At the r²SCAN level, ordered Hf₀.₇₅Zr₀.₂₅N (P6₃/mmc) shows a product of resistivity and electron mean free path along the least favourable axis of 20.6 ×10⁻¹⁶ Ω m².
According to r²SCAN, Sc₃NiAl₂C (Fd3̄m) has an unsigned quadrupole coupling constant (QCC) of Ni of 7.92 MHz, a frequency of the uppermost Ni NQR line of 3.96 MHz, an electric field gradient (EFG) Vzz at aluminum nuclei of 0.16 ×10²¹ V/m², an electric field gradient asymmetry η at the aluminum nucleus of 0.00, an unsigned quadrupole coupling constant (QCC) of Al of 0.571 MHz and a frequency of the uppermost Al NQR line of 0.171 MHz.
At the HSE level, Cs₃RbOs₂O₈ (P3̄m1) shows a computed bandgap of 2.52 eV.
At the r2SCAN with spin–orbit coupling level, tetragonal platinum(II) sulfide (remark: The undoped crystal's own electrons and holes change the coefficient by 10 μV/K or more up to 10¹⁸ per cm³ at 600 K and up to 10¹⁹ at 900 K, and the second set's often at heavier doping and lower temperature too. Those values, of which some even have their sign reversed, hang on the gap, and on giving electrons and holes the same relaxation time. r2SCAN usually makes a gap too narrow. HSE06 gives these bands a gap of 1.48 eV) shows a σ/τ at zero doping and T = 600 K of 0.0090 ×10¹⁸ per Ω m s and a σ/τ at zero doping and T = 900 K of 0.19 ×10¹⁸ per Ω m s.
At the r2SCAN+rVV10 level, La₄Au₃Sb₈ (P4̄m2) shows a product of resistivity and electron mean free path along the least favourable axis of 200 ×10⁻¹⁶ Ω m².
Measurements on AgGaSe2 (I-42d) find a band gap of 1.8 eV (powder, optical band gap). At the GGA-PBEsol level, AgGaSe2 (P42/m) shows a computed bandgap of 1.97 eV.
According to HSE, CaLaMnTiO₆ (Pc) has a computed minimum direct energy gap of 2.37 eV.
According to r²SCAN, AgInS2 (Pna21) has an Ag root mean square displacement (1D RMSD) at 0 K of 0.057 Å, an In root mean square displacement (1D RMSD) at 0 K of 0.043 Å and a S root mean square displacement (1D RMSD) at 0 K of 0.055 Å.
At the r²SCAN level, Sr₄InGe₃ (Pmm2) shows a Sr 4d contribution to N(EF) in states per eV per Sr atom of 0.22, an In 5s contribution to N(EF) in states per eV per In atom of 0.009, an In 5p contribution to N(EF) in states per eV per In atom of 0.39, a Ge 4s contribution to N(EF) in states per eV per Ge atom of 0.015 and a Ge 4p contribution to N(EF) in states per eV per Ge atom of 0.14.
According to r2SCAN+U, MnAl₂TiO₆ (R3) has a rigidity modulus of 105 GPa, an elastic modulus (E) of 270 GPa, a ν of 0.29, a ρ_calc of 4.40 g/cm3, a bulk modulus of elasticity of 210 GPa and a universal anisotropy index A^U of 0.32.
According to r²SCAN, Y₂RhCu₃Ge₄ (P4̄m2) has a reflectance at 450 nm of 52 %, a reflectance at 550 nm of 50 %, a reflectance at 633 nm of 54 % and a reflectance at 650 nm of 54 %.
At the r²SCAN level, Sc3O3(AsO4) (R3m) shows an electric field gradient (EFG) Vzz at scandium nuclei of -4.02 ×10²¹ V/m², an electric field gradient asymmetry η at the scandium nucleus of 0.48, an unsigned quadrupole coupling constant (QCC) of Sc of 21.4 MHz, a frequency of the uppermost Sc NQR line of 4.47 MHz, an electric field gradient (EFG) Vzz at arsenic nuclei of 5.18 ×10²¹ V/m² and an electric field gradient asymmetry η at the arsenic nucleus of 0.00.
According to r2SCAN+rVV10, K₂Ce₂SnSe₆ (C2/m) has an electric field gradient (EFG) Vzz at potassium nuclei of -1.10 ×10²¹ V/m², an electric field gradient asymmetry η at the potassium nucleus of 0.45, an unsigned quadrupole coupling constant (QCC) of K of 1.60 MHz, a frequency of the uppermost K NQR line of 0.827 MHz, an electric field gradient (EFG) Vzz at tin nuclei of -2.29 ×10²¹ V/m² and an electric field gradient asymmetry η at the tin nucleus of 0.24.
At the r2SCAN+rVV10 level, amorphous Nb35Ti35Zr30 oxide (remark: a learned potential made the glass) shows a 300 K min. thermal conductivity (Cahill-Pohl) of 1.0 W m⁻¹ K⁻¹, a Cahill–Pohl κ_min(T → ∞) of 1.2 W m⁻¹ K⁻¹, a vL of 5.47 km/s and a shear wave speed of 2.96 km/s.
According to r²SCAN, Sr₂Pd₃CuGe₄ (P4̄m2) has an average volume per atom of 19.6 Å3/atom.
At the r²SCAN level, CoGeOSe (Pca2₁) shows a highest spin moment in any atom-centred sphere of 2.22 Bohr magnetons and an altermagnetic stabilisation energy, min E_other − min EAM of -17 meV per magnetic atom.
At the GFN1-xTB (tight binding) level, InB₃P₂As₂ (Cm) shows a lowest ω_opt(Γ) (< 0 if imaginary) of -84.50 1/cm.
At the r²SCAN level, YPt2B2 (C2/c) shows an average volume per atom of 14.5 Å3/atom.
Measurements on Pr4O4Se3 (phase not stated) find a density of 6.48 g/cm³ (X-ray density). According to r²SCAN, Pr₄O₄Se₃ (Amm2) (remark: 4f levels left out) has an energy above the convex hull of 0.0 meV/atom and a ρ_calc of 6.32 g/cm3.
According to r²SCAN, Sr₄Sn₄O₁₁ (Pm) has an energy above the convex hull of 84 meV/atom, a cohesive energy of 5.07 eV per atom, a ρ_calc of 6.25 g/cm3 and an energy of formation including the spin-orbit interaction of -2.357 eV per atom.
At the r2SCAN+U+rVV10 level, CsAgMnCl4 (P21/m) shows a Cs 5p orbital occupancy per atom of 6.0, a normalized first moment of the occupied Cs 5p projected density of states about the VBM of -7.06 eV, an Ag 4d orbital occupancy per atom of 9.9, a normalized first moment of the occupied Ag 4d projected density of states about the VBM of -1.69 eV, a Mn 3d orbital occupancy per atom of 5.2 and a normalized first moment of the occupied Mn 3d projected density of states about the VBM of -2.92 eV.
At the r2SCAN+U level, a (112̄0) slab of manganese sulfide (MnS) (P6₃/mmc) shows a surface ionization potential (IP) of 5.90 eV.
At the PBE+U level, NaCrHfO₄ (Pmc2₁) shows a ΔEf of -2.98 eV per atom.
At the r²SCAN level, Sc₂PdCu₂ (P4/mbm) shows an unscreened Drude plasma energy of 4.15 eV, a lowest principal unscreened plasma frequency of 3.88 eV, a lowest plasmon energy ħω_pl of 12.53 eV, a plasmonic quality factor −ε1/ε2 at 633 nm of 0.68, a solar absorptivity of the opaque material of 39 % and a T_lum (film thickness 10 nm) of 43 %.